Simulation summary

At the HSE level, Mn3Cr2V(PO4)6 (space group P1) shows a largest absolute integrated magnetization in any Mn atomic sphere of 4.10 μB, a largest absolute integrated magnetization in any Cr atomic sphere of 2.53 μB and a largest absolute integrated magnetization in any V atomic sphere of 0.80 μB.

According to HSE, Cr2VMoO6 (space group R3) has a largest absolute integrated magnetization in any Cr atomic sphere of 2.39 μB, a largest absolute integrated magnetization in any Mo atomic sphere of 1.63 μB and a largest absolute integrated magnetization in any V atomic sphere of 1.57 μB.

According to HSE, MnInCl3 (space group C2/m) has a largest absolute integrated magnetization in any Mn atomic sphere of 4.46 μB.

According to HSE, Fe2CrCl8 (space group Cm) has a largest absolute integrated magnetization in any Fe atomic sphere of 3.89 μB, a largest absolute integrated magnetization in any Cr atomic sphere of 2.75 μB and a largest absolute integrated magnetization in any Cl atomic sphere of 0.22 μB.

According to HSE, C10H8N4O6V (space group P21) has a largest absolute integrated magnetization in any V atomic sphere of 0.68 μB and a largest absolute integrated magnetization in any O atomic sphere of 0.11 μB.

According to HSE, MnFe5(PO4)6 (space group P1) has a largest absolute integrated magnetization in any Fe atomic sphere of 4.14 μB and a largest absolute integrated magnetization in any Mn atomic sphere of 3.27 μB.

At the HSE level, FeBr2Cl (space group Imm2) shows a largest absolute integrated magnetization in any Fe atomic sphere of 3.88 μB, a largest absolute integrated magnetization in any Cl atomic sphere of 0.20 μB and a largest absolute integrated magnetization in any Br atomic sphere of 0.19 μB.

According to HSE, ScCrNbO6 (space group P-31c) has a largest absolute integrated magnetization in any Cr atomic sphere of 1.69 μB.

According to HSE, LiY5Mo2O12 (space group Cm) has a largest absolute integrated magnetization in any Mo atomic sphere of 0.76 μB.

At the HSE level, PaUTi2O8 (space group P1) shows a largest absolute integrated magnetization in any U atomic sphere of 1.66 μB and a largest absolute integrated magnetization in any Ti atomic sphere of 0.65 μB.

At the HSE level, In2VF4 (space group Pbam) shows a largest absolute integrated magnetization in any V atomic sphere of 2.25 μB.

At the HSE level, Bi2FeGaO6 (space group Cm) shows a largest absolute integrated magnetization in any Fe atomic sphere of 3.81 μB and a largest absolute integrated magnetization in any O atomic sphere of 0.22 μB.

According to HSE, K3Tl3MnBr8 (space group R-3m) has a largest absolute integrated magnetization in any Mn atomic sphere of 4.60 μB.

According to HSE, Tl2CoCl4 (space group P21/m) has a largest absolute integrated magnetization in any Co atomic sphere of 2.57 μB.

At the HSE level, Ni3Au3Te8 (space group R-3m) shows a largest absolute integrated magnetization in any Ni atomic sphere of 0.97 μB.

At the HSE level, BaMn(AsO4)2 (space group C2/m) shows a largest absolute integrated magnetization in any Mn atomic sphere of 2.59 μB.

At the HSE level, ScCr3O9 (space group Cc) shows a largest absolute integrated magnetization in any Cr atomic sphere of 0.78 μB.

At the HSE level, CaMnO3 (space group Cmcm) shows a largest absolute integrated magnetization in any Mn atomic sphere of 2.56 μB. In experiments on CaMnO3 (Pnma), the ordered moment is 2.6 μB (for Mn).

At the HSE level, Ba2LaCr2TaO8 (space group P4/mmm) shows a largest absolute integrated magnetization in any Cr atomic sphere of 2.85 μB.

According to HSE, FeTi4(PO4)6 (space group C2) has a largest absolute integrated magnetization in any Fe atomic sphere of 3.56 μB.

According to HSE, CsUWO6 (space group Imma) has a largest absolute integrated magnetization in any U atomic sphere of 0.88 μB.

At the HSE level, CoMnAlO4 (space group P4122) shows a largest absolute integrated magnetization in any Mn atomic sphere of 3.35 μB and a largest absolute integrated magnetization in any Co atomic sphere of 2.51 μB.

According to HSE, Fe10OF19 (space group Amm2) has a largest absolute integrated magnetization in any Fe atomic sphere of 3.98 μB and a largest absolute integrated magnetization in any O atomic sphere of 0.28 μB.

At the HSE level, V2SiO4 (space group Pnma) shows a largest absolute integrated magnetization in any V atomic sphere of 2.28 μB.